DFT results

SnB4O7 (Pmn21) was studied in r²SCAN, where its vibrational entropy (50 K) equals 8 J/(mol K), its vibrational entropy (100 K) equals 28 J/(mol K), its vibrational entropy (200 K) equals 77 J/(mol K), its vibrational entropy (298 K) equals 128 J/(mol K), its vibrational entropy (600 K) equals 269 J/(mol K) and its vibrational entropy (1000 K) equals 402 J/(mol K).
Within r²SCAN, ZnNi2O5 (C2/m, monoclinic) is found to have an energy above hull of 140 meV/atom, a cohesive energy of 4.10 eV/atom, a states at Fermi level of 0.12 per eV per atom, an unenhanced Sommerfeld coefficient of 2.24 mJ/(mol K²) and a density of 5.14 g/cm³.
Within r²SCAN, GaRhTh (P-62m, hexagonal) is found to have an isochoric heat capacity (50 K) of 34.5 J/(mol K), an isochoric heat capacity (100 K) of 59.1 J/(mol K), an isochoric heat capacity (200 K) of 70.2 J/(mol K), an isochoric heat capacity (298 K) of 72.6 J/(mol K), an isochoric heat capacity (600 K) of 74.4 J/(mol K) and an isochoric heat capacity (1000 K) of 74.7 J/(mol K).
Within PET-OMAD-S (machine-learned potential), Mo3Nb (P4/mmm, tetragonal) is found to have a lowest optical phonon at the zone centre (negative if imaginary) of 140.6 cm⁻¹, a mean linear thermal expansion coefficient at 300 K of 5.498 10⁻⁶/K, a thermal expansion coefficient across the c axis at 300 K of 5.671 10⁻⁶/K, a thermal expansion coefficient along the c axis at 300 K of 5.152 10⁻⁶/K, a mean Grüneisen parameter at 300 K of 1.558 and a heat capacity at constant pressure at 300 K of 93.64 J/(mol K).
Y3La3Ca (P-1, triclinic) was studied in r²SCAN, where its energy above hull equals 48 meV/atom, its cohesive energy equals 3.70 eV/atom, its states at Fermi level equals 1.14 per eV per atom, its unenhanced Sommerfeld coefficient equals 18.83 mJ/(mol K²) and its density equals 4.66 g/cm³.
ZnNiYSi2 (I-4m2, tetragonal) was studied in PBEsol+DMFT, where its electronic heat capacity coefficient γ equals 2.795 mJ/(mol K²).
AuPd2Ti (P4/mmm, tetragonal) was studied in r²SCAN, where its energy above hull equals 59 meV/atom, its cohesive energy equals 4.59 eV/atom, its states at Fermi level equals 0.52 per eV per atom, its unenhanced Sommerfeld coefficient equals 4.92 mJ/(mol K²), its density equals 12.03 g/cm³ and its formation energy with spin-orbit coupling equals -0.519 eV/atom.
Al2NiPt (P4/mmm, tetragonal) (P4/mmm-type order, 33% pairs of dissimilar atoms) was studied in PBEsol+DMFT, where its electronic heat capacity coefficient γ equals 3.676 mJ/(mol K²).
CuNiScY (Amm2, orthorhombic) was studied in r²SCAN, where its energy above hull equals 56 meV/atom, its cohesive energy equals 4.47 eV/atom, its states at Fermi level equals 0.63 per eV per atom, its unenhanced Sommerfeld coefficient equals 5.96 mJ/(mol K²) and its density equals 5.64 g/cm³.
InAg2La2 (Cmmm, orthorhombic) was studied in r²SCAN, where its energy above hull equals 0.0 meV/atom, its cohesive energy equals 3.65 eV/atom, its states at Fermi level equals 0.77 per eV per atom, its unenhanced Sommerfeld coefficient equals 9.05 mJ/(mol K²) and its density equals 7.56 g/cm³.
Co4YBaP4 (P4/mmm, tetragonal) was studied in r²SCAN, where its energy above hull equals 15 meV/atom, its cohesive energy equals 4.79 eV/atom, its states at Fermi level equals 0.45 per eV per atom, its unenhanced Sommerfeld coefficient equals 10.5 mJ/(mol K²) and its density equals 6.12 g/cm³.
Au2Y3Si3 (Cmcm, orthorhombic) was studied in r²SCAN, where its energy above hull equals 52 meV/atom, its cohesive energy equals 5.01 eV/atom, its states at Fermi level equals 0.38 per eV per atom, its unenhanced Sommerfeld coefficient equals 7.12 mJ/(mol K²), its density equals 7.66 g/cm³ and its formation energy with spin-orbit coupling equals -0.881 eV/atom.
Measurements on Ti (phase not stated) find a Sommerfeld coefficient of 3.36 mJ/(mol K²) (normal state, high-purity sample, low-temperature calorimetry). omega-phase Ti was studied in PBEsol+DMFT, where its electronic heat capacity coefficient γ equals 1.968 mJ/(mol K²).
SnVW2S8 (Imm2, orthorhombic) (biaxial ε∥ = -2.25%, (010) plane) was studied in PBEsol+DMFT, where its electronic heat capacity coefficient γ equals 39.59 mJ/(mol K²).
Within PBEsol+DMFT, CuAgBr2Cl2 (C2) (remark: not the ground state) is found to have an electronic heat capacity coefficient γ of 6.228 mJ/(mol K²).
In experiments on VO2 (C2/m), the density is 4.05 g/cm³ (VO2(B)). B-phase VO2 was studied in r2SCAN+U, where its energy above hull equals 8 meV/atom, its states at Fermi level equals 0.25 per eV per atom, its unenhanced Sommerfeld coefficient equals 1.77 mJ/(mol K²) and its density equals 4.03 g/cm³.
Within r²SCAN, Pu2ClF4 (R-3m, rhombohedral) is found to have an energy above hull of 0.0 meV/atom, a cohesive energy of 5.33 eV/atom, a states at Fermi level of 1.09 per eV per atom, an unenhanced Sommerfeld coefficient of 18.06 mJ/(mol K²), a density of 8.64 g/cm³ and a formation energy with spin-orbit coupling of -3.642 eV/atom.
Within r2SCAN+rVV10, amorphous In–Se–S (10 at.% In, 19 at.% Se and 71 at.% S) (remark: a learned potential made the glass) is found to have a vibrational entropy at 300 K of 4.29 k_B per atom and a zero-point energy of 37.2 meV/atom.
Fe2RuSi (Pmmm) was studied in r²SCAN, where its energy above hull equals 72 meV/atom, its cohesive energy equals 5.35 eV/atom, its states at Fermi level equals 0.42 per eV per atom, its unenhanced Sommerfeld coefficient equals 3.96 mJ/(mol K²) and its density equals 8.27 g/cm³.
Cd4OF6 (P4_2/nmc, tetragonal) was studied in r²SCAN, where its vibrational entropy (50 K) equals 28 J/(mol K), its vibrational entropy (100 K) equals 94 J/(mol K), its vibrational entropy (200 K) equals 217 J/(mol K), its vibrational entropy (298 K) equals 308 J/(mol K), its vibrational entropy (600 K) equals 487 J/(mol K) and its vibrational entropy (1000 K) equals 625 J/(mol K).
K3SbS4 (Cmc21) was studied in r2SCAN+rVV10, where its vibrational entropy (50 K) equals 43.2 J/(mol K), its vibrational entropy (100 K) equals 112.8 J/(mol K), its vibrational entropy (200 K) equals 220.0 J/(mol K), its vibrational entropy (298 K) equals 291.2 J/(mol K), its vibrational entropy (600 K) equals 425.6 J/(mol K) and its vibrational entropy (1000 K) equals 526.4 J/(mol K).
Within r²SCAN, In8ZnCa2 (P4/mmm, tetragonal) is found to have a cohesive energy of 2.55 eV/atom, a states at Fermi level of 0.42 per eV per atom, an unenhanced Sommerfeld coefficient of 10.9 mJ/(mol K²) and a density of 6.37 g/cm³.
Ti2PdS6 (P-1, triclinic) was studied in r2SCAN+rVV10, where its isochoric heat capacity (50 K) equals 36.9 J/(mol K), its isochoric heat capacity (100 K) equals 97.2 J/(mol K), its isochoric heat capacity (200 K) equals 170.1 J/(mol K), its isochoric heat capacity (298 K) equals 196.2 J/(mol K), its isochoric heat capacity (600 K) equals 216.9 J/(mol K) and its isochoric heat capacity (1000 K) equals 221.4 J/(mol K).
As measured, GaN (P63mc) has a heat capacity of 36 J/(mol K) and a standard entropy of 36.4 J/(mol K) (at 298 K, by low-temperature heat-capacity calorimetry). As measured, GaN (hexagonal, P63mc) has a linear thermal expansion coefficient of 5.59 10⁻⁶/K (used for in-plane mismatch). Within r²SCAN, cubic GaN is found to have a mean linear thermal expansion coefficient at 300 K of 3.608 10⁻⁶/K, a mean Grüneisen parameter at 300 K of 0.836, a heat capacity at constant pressure at 300 K of 35.08 J/(mol K) and an entropy at 298.15 K of 31.98 J/(mol K).